DFT results

With PBEsol, we obtain for hexagonal VTaCN (P-6m2, #187) a V/N of 11.4 A^3/atom.

Experimentally, Cs2WCl6 (Fm-3m) has a volume of 29.87 Å³/atom (293 K, diffraction). With r²SCAN, we obtain for vacancy-ordered double perovskite Cs2WCl6 (Fm-3m) a V/N of 30.2 A^3/atom.

Measurements on Sn (Fd-3m) find a volume of 34.19 Å³/atom (diffraction). Calculations on gray tin (Sn) with AM05 yield a V/N of 35.2 A^3/atom.

When AlCl3 (C2/m) is measured, the volume is 22.09 Å³/atom (diffraction). With r2SCAN+rVV10, we obtain for AlCl3 (C2/m) a V/N of 22.0 A^3/atom.